{"formula": "Hf₄CoZn₃", "sg": "P4/mmm, No. 123", "xc": "r²SCAN", "bulk modulus K [GPa]": 129}
{"formula": "GeO₂", "sg": "I-4m2, No. 119", "experimental value": "GeO2 (P3221): refractive index = 1.695 (single crystal, at 589 nm, in the basal plane, polarizing microscope); GeO2 (α-quartz type, P3121): refractive index = 1.735 (along c)", "xc": "r²SCAN", "ordinary refractive index": 1.581, "refractive index n_c (E ∥ c)": 1.578}
{"formula": "RbLiMoO4", "sg": "Cc", "case": "O vacancy, site 4a at 0.12 0.06 0.78", "xc": "r2SCAN with HSE06 band edges", "(2+/0) thermodynamic transition level above the valence band edge [eV]": 3.15, "(2+/0) thermodynamic transition level below the conduction band edge [eV]": 2.98, "(0/-) thermodynamic transition level above the valence band edge [eV]": 5.89, "(0/-) thermodynamic transition level below the conduction band edge [eV]": 0.24}
{"formula": "BaSrIr₂N₂", "sg": "P-4m2, No. 115", "xc": "r²SCAN", "remark": "metallic, and in good metals electrons carry most of the heat", "B/G ratio": 2.19, "longitudinal elastic wave velocity (v_l) [km s⁻¹]": 4.56, "sound velocity v_T (shear mode) [km s⁻¹]": 2.43, "mean sound speed [km s⁻¹]": 2.71, "T_D [K]": 299, "minimum lattice thermal conductivity [W/mK]": 0.72}
{"formula": "Li₂AgBr₃", "sg": "Imm2, No. 44", "xc": "r2SCAN+rVV10", "EFG V_zz (Li) [×10²¹ V/m²]": 0.007, "asymmetry parameter of the electric field gradient at Li": 0.65, "unsigned quadrupole coupling constant (QCC) of Li [MHz]": 0.0067, "position of the highest-frequency peak in the lithium NQR spectrum [MHz]": 0.0036, "EFG V_zz (Ag) [×10²¹ V/m²]": 1.77, "asymmetry parameter of the electric field gradient at Ag": 0.32}
{"formula": "Na2Sb5O3(SCN)2F9", "sg": "P-1", "xc": "r2SCAN+rVV10", "m_e* [mₑ]": 4.40}
{"formula": "LaAlWO₆", "sg": "P312, No. 149", "xc": "r²SCAN", "remark": "signs depend on the cell's orientation", "lattice-mediated part of the Pockels coefficient r22 [pm/V]": 5.14, "lattice-mediated part of the Pockels coefficient r41 [pm/V]": -0.22}
{"formula": "CaAu₂Ge₂", "sg": "I4/mmm, No. 139", "experimental value": "density = 9.58 g/cm³ (ThCr2Si2 type, X-ray density, X-ray diffraction)", "xc": "r²SCAN", "shear modulus [GPa]": 18.9, "E [GPa]": 52.9, "negative ratio of transverse to axial strain": 0.40, "density [g/cm^3]": 9.41, "bulk modulus B [GPa]": 84.0, "A_U": 3.1}
{"formula": "fluorite-type LaH2", "sg": "Fm-3m", "xc": "r²SCAN", "average Bader volume of La [Å3]": 24.3, "average Bader volume of H [Å3]": 10.6}
{"formula": "Na2ZnGe2S6", "sg": "Cc", "experimental value": "band gap = 3.25 eV", "xc": "HSE", "remark": "it relaxed far from the starting structure", "calculated E_g (direct) [eV]": 3.53}
{"formula": "LiTeO₂Br", "sg": "P2₁/m, No. 11", "xc": "r2SCAN+rVV10", "formation energy relative to the convex hull [meV atom⁻¹]": 0.0, "cohesive energy [eV/atom]": 3.64, "density [g/cm^3]": 4.80, "energy of formation including the spin-orbit interaction [eV/atom]": -1.366}
{"formula": "CoSn₃(PO₄)₄", "sg": "Pm, No. 6", "case": "Sn-119 Moessbauer spectrometry", "xc": "r²SCAN", "mean IS (vs. CaSnO₃ or SnO₂) [mm/s]": 1.51}
{"formula": "Pt(100) [Fm-3m] grown on AgCd₂GaS₄(010) [Pmn2₁], lattice match 3", "xc": "r2SCAN+rVV10", "d_min (film–substrate) [Å]": 2.30, "interface dipole Δ [eV]": 0.417}
{"formula": "Zr₆TaIn₅", "sg": "Cmmm, No. 65", "xc": "r²SCAN", "Bader partial charge averaged over Zr sites [e]": 0.91, "Bader partial charge averaged over Ta sites [e]": -0.74, "Bader partial charge averaged over In sites [e]": -0.95}
{"formula": "chalcopyrite In₀.₅Ga₀.₅Sb", "xc": "r2SCAN+rVV10", "dω_max/dP [cm-1/GPa]": 6.6, "Grüneisen constant of the highest-frequency vibration": 1.54, "minimum mode Grüneisen parameter for frequencies at or above 50 cm-1": -0.4, "bulk modulus [GPa]": 51}
{"formula": "CoSi₂(110) contact to Si(110) with gallium substituted for silicon at the interface", "case": "1.59×10¹⁴/cm²", "xc": "HSE", "remark": "an idealized interface; the same calculation in r2SCAN failed its lab check", "Schottky barrier height for electrons [eV]": 0.62, "φ_B,p [eV]": 0.53}